The element indium (In) has an ionization energy of 5.79 eV.

Tables give the ionization energy of tin (Sn) as 7.34 eV.

Antimony (Sb)'s ionization energy is 8.61 eV.

The ionization energy of the tellurium (Te) atom is 9.01 eV.

The element iodine (I) has an ionization energy of 10.45 eV.

Tables give the ionization energy of xenon (Xe) as 12.13 eV.

What is the ionization energy of cesium (Cs)? It is 3.89 eV.

In the gas phase, barium (Ba) has an ionization energy of 5.21 eV as a free atom.

In the gas phase, lanthanum (La) has an ionization energy of 5.58 eV as a free atom.

The ionization energy of cerium (Ce) is 5.54 eV.